First-principles data

Calculations on holes in Ge<sub>4</sub>SeS<sub>3</sub> (No. 2) with HSE06 + spin-orbit coupling yield a peak τ-scaled power factor σS²/τ at 300 K of 12 ×10¹⁰ W/(m K² s), a peak τ-scaled power factor σS²/τ at 600 K of 32 ×10¹⁰ W/(m K² s) and a peak τ-scaled power factor σS²/τ at 900 K of 50 ×10¹⁰ W/(m K² s).
With DFT-r2SCAN, we obtain for Mg<sub>2</sub>Ni<sub>3</sub>In (No. 166) an E<sub>form</sub> of -0.13 eV/atom.
With DFT-r2SCAN, we obtain for Hf<sub>3</sub>NbRh<sub>2</sub> (No. 123) a theoretical energy band gap of 0.00 eV.
Calculations on a (131)-oriented surface of Ti<sub>3</sub>GeN (No. 63) with DFT-r2SCAN yield a surface formation energy of 2.10 J/m².
Calculations on PrBr<sub>3</sub> (No. 176) with r2SCAN+rVV10 yield a Pr-projected ⟨ω<sub>ph</sub>⟩ of 107 1/cm and a Br-projected ⟨ω<sub>ph</sub>⟩ of 115 1/cm.
Calculations on Ba<sub>2</sub>Zn<sub>7</sub>In (No. 115) with DFT-r2SCAN yield a spectral reflectance R(λ) at 450 nm of 53 %, a spectral reflectance R(λ) at 550 nm of 66 %, a spectral reflectance R(λ) at 633 nm of 66 % and a spectral reflectance R(λ) at 650 nm of 66 %.
With HSE06 + spin-orbit coupling, we obtain for electrons in C<sub>16</sub>H<sub>16</sub>CdO<sub>10</sub>S (No. 5) (remark: The electrons are so heavy that they may hop rather than move in bands, which the calculation assumes) a S at carrier concentration 1e+18 cm⁻³ and T = 300 K of -728 μV K⁻¹, a S at carrier concentration 1e+19 cm⁻³ and T = 300 K of -529 μV K⁻¹, a S at carrier concentration 1e+20 cm⁻³ and T = 300 K of -330 μV K⁻¹ and a S at carrier concentration 1e+21 cm⁻³ and T = 300 K of -119 μV K⁻¹.
With r2SCAN + spin-orbit coupling, we obtain for Cu<sub>2</sub>SiS<sub>3</sub> (No. 44) (remark: The undoped crystal's own electrons and holes change the coefficient by 10 μV/K or more up to 10¹⁹ per cm³ at 600 K and up to 10²⁰ at 900 K, and the second set's often at heavier doping and lower temperature too. Those values, of which some even have their sign reversed, hang on the gap, and on giving electrons and holes the same relaxation time. r2SCAN usually makes a gap too narrow. HSE06 gives these bands a gap of 1.14 eV) an undoped c-axis Seebeck coefficient at 300 K of 371 μV K⁻¹, an undoped c-axis Seebeck coefficient at 600 K of 270 μV K⁻¹ and an undoped c-axis Seebeck coefficient at 900 K of 226 μV K⁻¹.
Calculations on CsRb<sub>3</sub>Cu<sub>2</sub>O<sub>4</sub> (No. 38) with BEEF-vdW yield a magnetic moment per atom of 0.20 μB/atom.
Calculations on MoRh6Pt2 (C2/m) with DFT-r2SCAN yield a N(E<sub>F</sub>) with SOC of 0.97 per eV per atom.
Calculations on K<sub>2</sub>InCrBr<sub>6</sub> (No. 14) with r2SCAN+U+rVV10 yield an E<sub>form</sub> of -1.33 eV/atom.
Calculations on Y<sub>12</sub>Ni<sub>6</sub>Sb (No. 204) with DFT-r2SCAN yield a stiffness matrix element C<sub>11</sub> of 98.2 GPa, a stiffness matrix element C<sub>12</sub> of 40.8 GPa and a stiffness matrix element C<sub>44</sub> of 26.9 GPa.
With DFT-PBEsol, we obtain for CaIrO3-type MgGeO<sub>3</sub> an E<sub>form</sub> of -2.15 eV/atom. As measured, MgGeO3 (phase not stated) has a formation enthalpy of -1208.3 kJ/mol (298 K).
Calculations on Rb<sub>3</sub>BS<sub>3</sub> (No. 14) (calculated at 300 K) with r2SCAN+rVV10 yield a phonon frequency at 50% of cumulative κ<sub>lat</sub> (grain size 100 nm) of 27 1/cm and a phonon frequency at 90% of cumulative κ<sub>lat</sub> (grain size 100 nm) of 82 1/cm.
With DFT-r2SCAN, we obtain for Sr<sub>2</sub>Pt<sub>5</sub>Ga<sub>4</sub> (No. 69) a maximum ρλ over the transport axes of 51.6 ×10⁻¹⁶ Ω m².
With rev-vdW-DF2, we obtain for Al3GaTeSe2S (Pm) (remark: doubtful: it includes the strain energy of another functional's geometry) an E<sub>form</sub> of -0.66 eV/atom.
Calculations on the Cr<sub>3</sub>Si/Si(111) metal-semiconductor junction, with interfacial In with DFT-r2SCAN yield an interfacial energy of 1.68 J/m².
With r2SCAN+rVV10, we obtain for Al<sub>2</sub>SbP (No. 122) a theoretical energy band gap of 1.46 eV.
Calculations on CaMg(AsO<sub>4</sub>)F (No. 15) with GW (G0W0@r2SCAN) yield a theoretical direct band gap of 7.78 eV, a renormalisation factor Z at the valence-band maximum of 0.80, a quasi-particle pole strength at the conduction band bottom of 0.85, a theoretical electronic band gap E<sub>g</sub> with SOC included of 7.78 eV and a theoretical lowest direct energy gap with spin–orbit effects of 7.78 eV.
Calculations on orthorhombic La<sub>2</sub>Ti<sub>2</sub>O<sub>7</sub> (No. 36) with DFT-HSE06 yield a high-frequency dielectric constant ε<sub>∞</sub> of 4.71, a n of 2.17, a birefringence magnitude of 0.075, a below-gap reflectance of 0.136 and an α<sub>e</sub> of 18.4 Å³ per formula unit.
Calculations on Sr2CaMoO6 (P21/c) with DFT-r2SCAN yield a stiffness matrix element C<sub>11</sub> of 203 GPa, a stiffness matrix element C<sub>12</sub> of 102 GPa, a stiffness matrix element C<sub>13</sub> of 81.6 GPa, a stiffness matrix element C<sub>22</sub> of 194 GPa, a stiffness matrix element C<sub>23</sub> of 72.1 GPa and a stiffness matrix element C<sub>33</sub> of 226 GPa.
Calculations on Sc2Te (Immm) with DFT-r2SCAN yield a theoretical energy band gap of 0.00 eV.
Calculations on NbW<sub>3</sub>S<sub>6</sub>Se<sub>2</sub> (No. 187) with r2SCAN+rVV10 yield a D(E) averaged from about 0.4 eV below to about 0.4 eV above E<sub>F</sub> of 0.213 states/eV per atom.
Calculations on BaMgAgAs2 (I-4m2) with DFT-r2SCAN yield a zz component of the Ba electric-field-gradient tensor in its principal axis system of 3.14 ×10²¹ V/m², a η of the EFG at Ba of 0.00, an abs(C<sub>Q</sub>) for Ba of 17.9 MHz, a maximum barium nuclear quadrupole resonance (NQR) frequency of 8.95 MHz, a zz component of the Mg electric-field-gradient tensor in its principal axis system of 0.30 ×10²¹ V/m² and a η of the EFG at Mg of 0.00.
With DFT-r2SCAN, we obtain for Y<sub>2</sub>MnScS<sub>6</sub> (No. 14) (calculated at 600 K) an ω at 50% κ<sub>ph</sub> accumulation of 59 1/cm and an ω at 90% κ<sub>ph</sub> accumulation of 207 1/cm.
Calculations on K2MoO3S (C2/m) with r2SCAN shifted to the HSE06 gap yield a n (E ∥ b, λ = 589 nm) of 1.89, a refractive index at 22° from [001] at a wavelength of 589 nm of 1.89 and an index of refraction at 41° to the a-axis for a wavelength of 589 nm of 2.12.
Calculations on NaLaHf<sub>2</sub>O<sub>6</sub> (No. 146) with DFT-HSE06 yield a lowest zone-center optical phonon frequency (negative if imaginary) of 90.26 1/cm.
With SOGGA11, we obtain for CdHgSe<sub>2</sub> (No. 156) a lowest zone-center optical phonon frequency (negative if imaginary) of 24.69 1/cm.
With SCAN, we obtain for stannite Cu2MnSnS4 (I-42m) (+1% uniaxial strain along [001]) a D(E) averaged from about 0.2 eV below to about 0.2 eV above E<sub>F</sub> of 0.055 states/eV per atom, a spin polarization P close to the Fermi level of 39.02 % and a maximum atom-resolved spin moment of 4.237 μ_B. Experiment gives unstrained Cu2MnSnS4 (I-42m) an ordered moment of 4.28 μB (single crystal, for Mn, 2 K, single-crystal neutron diffraction).
Calculations on p-type conduction in KBiP₂S₆ (P2₁) with r2SCAN + spin-orbit coupling yield a S at carrier concentration 1e+18 cm⁻³ and T = 300 K of 590 μV K⁻¹, a S at carrier concentration 1e+19 cm⁻³ and T = 300 K of 392 μV K⁻¹, a S at carrier concentration 1e+20 cm⁻³ and T = 300 K of 205 μV K⁻¹ and a S at carrier concentration 1e+21 cm⁻³ and T = 300 K of 70 μV K⁻¹.
With DFT-HSE06, we obtain for the (P<sub>S</sub> + W<sub>Mo</sub>) complex in 2H-MoS<sub>2</sub> (No. 194) a defect magnetic moment μ in the q = -1 state of 0 μ_B.
Calculations on TaNi<sub>2</sub>Si<sub>2</sub> (No. 139) with SG4 yield an elastic stiffness coefficient c<sub>33</sub> of 337.3 GPa, an elastic stiffness coefficient c<sub>44</sub> of 93.63 GPa, a ν<sub>VRH</sub> of 0.329, a polycrystalline P-wave velocity of 5.957 km/s, a transverse acoustic velocity v<sub>T</sub> in polycrystalline form of 3.008 km/s and a θ<sub>D</sub> from the mean sound velocity of 431.6 K.